DFT results

compound  space group  system  functional  remark  result  measured
Cu3TaTe2Se2  Cmm2  -  r2SCAN+rVV10  -  K0 40 GPa  -
CaY2Mg  P4mm  -  DFT (r2SCAN)  -  magnetic moment per atom 0.30 μ_B/atom  -
CoPtCl6  C2/c  -  r2SCAN+U+rVV10 shifted to the HSE06 gap  -  refractive index at 589 nm for light polarized along c 2.21; refractive index along the a axis at 589 nm 2.27; nb(589 nm) 2.28  -
ordered Ba0.75Sr0.25TiO3(100)  I4mm  -  DFT (r2SCAN)  -  surface formation energy 1.25 J/m²  -
CsKNaCl3  P2_1/m  -  hybrid DFT (HSE06)  -  calculated energy gap 6.06 eV  -
TiCr3Al2C2  P3m1  -  DFT (r2SCAN)  -  largest atomic magnetic moment 1.44 μB; saturation magnetisation μ_0M_s 0.00 T; abs((N_↑ − N_↓)/(N_↑ + N_↓)) at EF 0.00 %; min(E_non-FM) − EFM -52 meV per magnetic atom  -
UNi4In  F-43m  -  DFT (r2SCAN)  -  average QTAIM charge of U 1.30 e; average QTAIM charge of Ni -0.39 e; average QTAIM charge of In 0.26 e  -
Hf2N2Se  P6_3/mmc  -  DFT (LDA)  -  polycrystalline shear modulus in the Voigt-Reuss-Hill approximation 82.71 GPa; Hill Young's modulus EH 215.6 GPa; elastic tensor component C11 301.3 GPa; elastic tensor component C12 166.2 GPa; elastic tensor component C13 108.0 GPa  -
Zr2Co2Al  Immm  -  DFT (r2SCAN)  -  single-crystal elastic constant C44 24.1 GPa; single-crystal elastic constant C55 51.9 GPa; single-crystal elastic constant C66 66.3 GPa  -
FeNi2Au  Pmmm  -  r2SCAN + SOC  -  mL(Ni) with spins along the c direction 0.046 μB  -
C30H30N4O8  P-1  -  hybrid DFT (HSE06)  -  calculated lowest direct bandgap 2.49 eV; calculated band gap in the presence of spin-orbit coupling 2.49 eV  -
SnGeS3(102)  Pnma  -  r2SCAN+rVV10  -  surface formation energy 0.24 J/m²  -
Zr2Ni3Si5  Ibam  -  DFT (r2SCAN)  -  Zr-site Vzz -4.46 ×10²¹ V/m²; asymmetry parameter η of the Zr EFG tensor 0.32; Zr quadrupolar coupling magnitude 19.0 MHz; highest Zr NQR frequency 5.59 MHz  -
CaCu2O4  I4_1/a  -  r2SCAN+U  -  four-phonon contribution to the total scattering rate of heat-carrying phonons at 300 K (BTE, r2SCAN+U) 3.5 %  -
La4Zn3Ge  P4/mmm  -  DFT (r2SCAN)  -  L* 81; redness (a*) -3; b* value 3; chroma C* 4  -
BaRhAs  P2_13  -  r2SCAN+rVV10  -  single-crystal elastic constant C11 104 GPa; single-crystal elastic constant C12 68.8 GPa; single-crystal elastic constant C44 31.0 GPa  -
amorphous As51Se49  -  -  a learned potential  -  mass density 4.287 g cm⁻³; number density of atoms 33.569 atoms/nm³; average number of nearest neighbors per atom 2.518  -
ordered Ba0.375Sr0.625MoO3  P222  -  r2SCAN+U  -  mean Ba Bader volume 21.0 Å3; mean Sr Bader volume 16.3 Å3; mean Mo Bader volume 10.2 Å3; mean O Bader volume 12.6 Å3  -
ZnGaNO  Pmc21  on the lattice of ZnAlNO  HSE06+BSE  -  refractive index at 589 nm including excitonic effects 2.308  -
MnFe2Sn3  Cmmm  -  DFT (r2SCAN)  -  near-Fermi-level density of states (DOS, window half-width ≈ 0.2 eV) 0.600 states/eV per atom; spin polarisation near the Fermi level -12.42 %; largest local magnetic moment (spin contribution) 3.293 μB  -
HfZrNiSi2  C2/m  -  DFT (r2SCAN)  -  modulus of rigidity (G) 89.7 GPa; Young's modulus (Y) 229 GPa; Poisson's ratio ν 0.28; ρ 8.13 g cm⁻³; inverse volume compressibility 170 GPa; universal anisotropy index A^U 0.38  -
Ba4PtI3  P2/c  -  r2SCAN+rVV10  -  ΔEf -1.44 eV/atom  -
Y4Ni2Pd  I-42d  -  DFT (r2SCAN)  -  PDOS(EF) of yttrium 4d orbitals per eV per atom of Y 0.64; PDOS(EF) of nickel 3d orbitals per eV per atom of Ni 0.24; PDOS(EF) of palladium 4d orbitals per eV per atom of Pd 0.13  -
FeSi4P4  P1  O-on-P substitution (O_P), site 1a: 0.76 0.64 0.56  r2SCAN with HSE06 band edges  -  charge-state transition level (0/+1) referenced to the VBM 1.40 eV; charge-state transition level (0/+1) under the CBM 0.47 eV; charge-state transition level (-1/0) referenced to the VBM 1.51 eV; charge-state transition level (-1/0) under the CBM 0.36 eV  -
CoPtNi2GeSi  P4mm  -  MACE-MPA-0 (machine-learned potential)  -  maximum zone-centre phonon frequency ω_max of the modelled cell 354.6 cm^-1  -
Sr4MgFe2O6S2  P-4m2  -  DFT (r2SCAN)  -  in-plane (ab) electron effective mass 11 m_e  -
Sc2CoAl  P4/mmm  -  hybrid DFT (HSE06)  doubtful: it includes the strain energy of another functional's geometry  ΔEf -0.54 eV/atom  -
C15 Laves phase TaV2  -  -  r2SCAN-L  -  mean atomic volume 15.0 Å³ per atom  volume = 15.29 Å³/atom (diffraction)
MgNb2Se4  C2/m  -  DFT (r2SCAN)  -  modulus of rigidity (G) 41.0 GPa; Young's modulus (Y) 104 GPa; Poisson's ratio ν 0.27; ρ 5.98 g cm⁻³; inverse volume compressibility 73.6 GPa; universal anisotropy index A^U 0.51  -
MnNi2Rh  I-4m2  -  DFT (r2SCAN)  -  unscreened Drude plasma energy 3.57 eV; lowest of the three principal unscreened plasma energies 3.35 eV; localized surface plasmon resonance quality factor −ε1/ε2 at 633 nm 0.24; opaque-surface solar absorptance α_sol 31 %; visible light transmittance of a 10 nm film 14 %; spectral width of the hyperbolic regime 0.00 eV  -
Hf2FeSi  Amm2  -  MACE-MPA-0 (machine-learned potential)  without LO-TO splitting  highest Γ-point phonon frequency 325 cm^-1  -
rhombohedral KYS2(0001)/cubic GaAs(111)A, coincidence cell 3  -  -  r2SCAN+rVV10  -  ideal work of separation 0.332 J/m²; minimum distance across the interface d_min 3.30 Å; interface dipole -1.68 eV  -